r2SCAN predicts that ordered LiMg₀.₅Cd₀.₅Cl₃ (space group R3) has an effective mass of conduction electrons within the a–b plane of 0.62 mₑ and an effective electron mass in the c direction of 0.56 mₑ.
MS-B86bl predicts that B₂Ru₃U (space group P6/mmm, No. 191) has an electronic density of states near the Fermi level (within about 0.2 eV) of 0.573 states/eV per atom, a spin polarization ratio near the Fermi energy of 27.39 % and a maximum atom-resolved spin moment of 1.533 μ_B.
r2SCAN predicts that KNaMoO$_2$F$_4$ (space group P4/nmm, tetragonal) has a hole effective mass m$_h$* in the (001) plane of 33 mₑ and a m$_h$* along c of 2.8 mₑ.
HSE06 predicts that Ni$_8$B$_3$C (space group P422, tetragonal) has a computed VBM–CBM gap of 0.00 eV.
r2SCAN+rVV10 gives C5H12ClNO (space group P21/c) a hole effective mass at 19 degrees from the direction perpendicular to the ab plane of 3.9 mₑ, a hole mass 19° off the a-axis of 7.5 mₑ and an effective hole mass parallel to b of 32 mₑ.
r2SCAN+rVV10 predicts that P-62m TaN(10-10) on Pnma Li3PO4(100) (remark: this method failed a lab check: work of separation) has a work of separation per unit area of 1.46 J/m2.
r2SCAN predicts that Pd8SnGe2 (space group Immm) has a Pd 4d PDOS at E$_F$ (states/eV/Pd atom) of 0.19, a Sn 5s PDOS at E$_F$ (states/eV/Sn atom) of 0.065, a Sn 5p PDOS at E$_F$ (states/eV/Sn atom) of 0.32, a Ge 4s PDOS at E$_F$ (states/eV/Ge atom) of 0.051 and a Ge 4p PDOS at E$_F$ (states/eV/Ge atom) of 0.31.
HSE06 predicts that Mg$_4$PdAg$_2$ (space group R-3m, rhombohedral) has an electronic density of states near the Fermi level (within about 0.2 eV) of 0.315 states/eV per atom, a G$_H$ of 28.00 GPa, a VRH-averaged elastic modulus E of 72.43 GPa, an elastic stiffness constant C$_{11}$ of 97.79 GPa, an elastic stiffness constant C$_{12}$ of 47.81 GPa and an elastic stiffness constant C$_{13}$ of 35.06 GPa.
r2SCAN+rVV10 with HSE06 band edges gives $\mathrm{Sn_{Sr}}$ in SrSn$_2$Cl$_6$·5H$_2$O (space group C2/c, monoclinic) (in equilibrium with the phases into which the crystal would decompose) (remark: further charges may be stable) an E$_{form}$ (E$_F$ at midgap) of 0.52 eV.
HSE06+BSE gives GaAlWO$_6$ (space group P-31c, trigonal) an E$_b$ (lowest direct exciton) of 0.825 eV, a spectral position of the lowest-energy bright exciton of 3.614 eV and a n at 589 nm including e–h interaction of 2.318.
Experiment gives Mg0.25Zn0.75O (alloy, wurtzite, P63mc) a band gap of 3.8 eV (film, 300 K, optical absorption). HSE06 predicts that MgZn$_3$O$_4$ (space group Cm, monoclinic) has a computed minimum direct band gap of 3.08 eV.
r2SCAN gives BaPtRhO$_6$ (space group P312, trigonal) an average phonon frequency of the Ba atoms of 86 cm^-1, an average phonon frequency of the Pt atoms of 186 cm^-1, an average phonon frequency of the Rh atoms of 259 cm^-1 and an average phonon frequency of the O atoms of 431 cm^-1.